Tellurium
First electron affinity: 190 kJ/mol

Iodine
First electron affinity: 295 kJ/mol

Xenon
First electron affinity: no stable anion

Cesium
First electron affinity: 46 kJ/mol

Barium
First electron affinity: 14 kJ/mol

Lanthanum
First electron affinity: 54 kJ/mol

Cerium
First electron affinity: 58 kJ/mol

Praseodymium
First electron affinity: 11 kJ/mol

Neodymium
First electron affinity: 9.4 kJ/mol

Europium
First electron affinity: 11 kJ/mol